First-principles data

Pr8Ni4O17 (space group C2) / r2SCAN+U / modulus of rigidity 73 GPa / elastic modulus (E) 190 GPa
La3Ga5O12 (space group Ia-3d) / r2SCAN meta-GGA / modulus of rigidity 76 GPa / elastic modulus (E) 197 GPa
Ag4FeF8 (space group C2/m, #12) / r2SCAN+U / modulus of rigidity 9.3 GPa / elastic modulus (E) 25.8 GPa / Poisson's ratio 0.38 / density 4.95 g/cm³ / hydrostatic bulk modulus 30.5 GPa
Ca3Zn2In (space group P4/mmm, #123) / r2SCAN meta-GGA / modulus of rigidity 24.8 GPa / elastic modulus (E) 61.0 GPa / Poisson's ratio 0.23 / density 3.94 g/cm³ / hydrostatic bulk modulus 37.2 GPa / universal anisotropy 1.2
CaMg3In2 (space group C2/m, #12) / r2SCAN meta-GGA / modulus of rigidity 21.7 GPa / elastic modulus (E) 54.8 GPa / Poisson's ratio 0.27 / density 3.77 g/cm³ / hydrostatic bulk modulus 38.3 GPa / universal anisotropy 0.51
Zn3(OH)2Se2 (space group Fdd2, #43) / r2SCAN+rVV10 / modulus of rigidity 22 GPa / elastic modulus (E) 60 GPa
BiMg2HfO6 (space group R3, #146) / r2SCAN meta-GGA / modulus of rigidity 77.8 GPa / elastic modulus (E) 197 GPa / Poisson's ratio 0.27 / density 7.39 g/cm³ / hydrostatic bulk modulus 138 GPa / universal anisotropy 0.08
Sc2NiRh (space group P4/mmm, #123) / r2SCAN meta-GGA / modulus of rigidity 48.2 GPa / elastic modulus (E) 129 GPa / Poisson's ratio 0.34 / density 6.47 g/cm³ / hydrostatic bulk modulus 132 GPa / universal anisotropy 0.33
BiIn2AlSe6 (space group C2/c, #15) / r2SCAN+rVV10 / modulus of rigidity 8.3 GPa / elastic modulus (E) 21.3 GPa / Poisson's ratio 0.28 / density 5.38 g/cm³ / hydrostatic bulk modulus 12.7 GPa / universal anisotropy 2.9
MgVB4 (space group P6/mmm, #191) / r2SCAN meta-GGA / modulus of rigidity 178 GPa / elastic modulus (E) 410 GPa / Poisson's ratio 0.15 / density 3.76 g/cm³ / hydrostatic bulk modulus 190 GPa / universal anisotropy 0.99
Hf2IrAu3 (space group P4mm, #99) / r2SCAN meta-GGA / modulus of rigidity 44.7 GPa / elastic modulus (E) 124 GPa / Poisson's ratio 0.39 / density 17.6 g/cm³ / hydrostatic bulk modulus 184 GPa / universal anisotropy 16
Na8Tl7PbNi8F48 (space group P3, #143) / r2SCAN meta-GGA / modulus of rigidity 20 GPa / elastic modulus (E) 53 GPa
SrRuP (space group P4/nmm, #129) / r2SCAN+rVV10 / modulus of rigidity 32.9 GPa / elastic modulus (E) 80.1 GPa / Poisson's ratio 0.22 / density 5.06 g/cm³ / hydrostatic bulk modulus 37.7 GPa / universal anisotropy 3.6
stannite-type Cu2MgSnS4 / r2SCAN meta-GGA / modulus of rigidity 26 GPa / elastic modulus (E) 71 GPa
Nb3TeI7 (space group P3m1, #156) / r2SCAN+rVV10 / modulus of rigidity 17.9 GPa / elastic modulus (E) 44.4 GPa / Poisson's ratio 0.24 / density 6.07 g/cm³ / hydrostatic bulk modulus 24.2 GPa / universal anisotropy 2.8
Sc3In5 (space group Cmmm, #65) / r2SCAN meta-GGA / modulus of rigidity 37.5 GPa / elastic modulus (E) 95.5 GPa / Poisson's ratio 0.27 / density 6.54 g/cm³ / hydrostatic bulk modulus 69.7 GPa / universal anisotropy 0.09
Mg2Rh3In2 (space group R-3m) / r2SCAN meta-GGA / modulus of rigidity 45.4 GPa / elastic modulus (E) 120 GPa / Poisson's ratio 0.32 / density 7.91 g/cm³ / hydrostatic bulk modulus 111 GPa / universal anisotropy 0.43
Ho5CoSb2 (space group Pnma, #62) / r2SCAN+rVV10 / modulus of rigidity 39.4 GPa / elastic modulus (E) 98.9 GPa / Poisson's ratio 0.26 / density 9.24 g/cm³ / hydrostatic bulk modulus 67.0 GPa / universal anisotropy 0.58
V2Co (space group I4/mmm, #139) / r2SCAN meta-GGA / modulus of rigidity 58 GPa / elastic modulus (E) 158 GPa
SbP2 (space group C2/m, #12) / r2SCAN+rVV10 / modulus of rigidity 15.3 GPa / elastic modulus (E) 39.1 GPa / Poisson's ratio 0.28 / density 4.12 g/cm³ / hydrostatic bulk modulus 23.0 GPa / universal anisotropy 14
In2Se3 (space group P-3m1, #164) / r2SCAN+rVV10 / modulus of rigidity 18.3 GPa / elastic modulus (E) 46.8 GPa / Poisson's ratio 0.28 / density 5.99 g/cm³ / hydrostatic bulk modulus 30.0 GPa / universal anisotropy 3.0; vs measured: In2Se3 (P63/mmc): density 5.67 g/cm³; In2Se3 (beta' (monoclinic, layered), C2/m): bulk modulus 41.7 GPa (powder, synchrotron XRD in diamond anvil cell)
Ti3C2 (space group C2/m) / r2SCAN meta-GGA / modulus of rigidity 132 GPa / elastic modulus (E) 319 GPa / Poisson's ratio 0.21 / density 4.59 g/cm³ / hydrostatic bulk modulus 182 GPa / universal anisotropy 0.08
hcp Cd (space group P63/mmc, #194) / r2SCAN meta-GGA / modulus of rigidity 23.1 GPa / elastic modulus (E) 59.8 GPa / Poisson's ratio 0.29 / density 8.44 g/cm³ / hydrostatic bulk modulus 37.7 GPa / universal anisotropy 2.1; vs measured: shear modulus 24 GPa (polycrystal, cast block, average over directions, torsion), Young's modulus 49.6 GPa (293 K, isotropic aggregate), Poisson's ratio 0.29 (hcp), density 8650 kg/m³ (hcp, 293 K), bulk modulus 46.7 GPa (300 K)
312 MAX phase Zr3SnC2 / r2SCAN meta-GGA / modulus of rigidity 108 GPa / elastic modulus (E) 263 GPa / Poisson's ratio 0.22 / density 7.02 g/cm³ / hydrostatic bulk modulus 158 GPa / universal anisotropy 0.01
LaCu4Ga (space group Cmmm, #65) / r2SCAN meta-GGA / modulus of rigidity 42.1 GPa / elastic modulus (E) 112 GPa / Poisson's ratio 0.32 / density 7.95 g/cm³ / hydrostatic bulk modulus 106 GPa / universal anisotropy 0.21
antiperovskite Ce3AlN / r2SCAN meta-GGA / modulus of rigidity 47 GPa / elastic modulus (E) 113 GPa
BaSr3Pd (space group I4mm, #107) / r2SCAN+rVV10 / modulus of rigidity 9.8 GPa / elastic modulus (E) 24.2 GPa / Poisson's ratio 0.23 / density 3.59 g/cm³ / hydrostatic bulk modulus 14.6 GPa / universal anisotropy 0.19
ordered Sr0.5Ca1.5Zn (space group P4mm, #99) / r2SCAN meta-GGA / modulus of rigidity 16.3 GPa / elastic modulus (E) 39.9 GPa / Poisson's ratio 0.23 / density 2.94 g/cm³ / hydrostatic bulk modulus 24.2 GPa / universal anisotropy 0.09
AgCu3O4 (space group P42/m, #84) / r2SCAN meta-GGA / modulus of rigidity 19.9 GPa / elastic modulus (E) 57.0 GPa / Poisson's ratio 0.43 / density 6.71 g/cm³ / hydrostatic bulk modulus 137 GPa / universal anisotropy 7.0
SmCuZnAs2 (space group P3m1) / r2SCAN+U / modulus of rigidity 34 GPa / elastic modulus (E) 89 GPa
NiTiTeO6 (space group P42nm, #102) / r2SCAN+U / modulus of rigidity 97 GPa / elastic modulus (E) 251 GPa
Sr3MnTi2O9 (space group P-3m1, #164) / r2SCAN+U / modulus of rigidity 124 GPa / elastic modulus (E) 305 GPa / Poisson's ratio 0.23 / density 5.32 g/cm³ / hydrostatic bulk modulus 188 GPa / universal anisotropy 0.00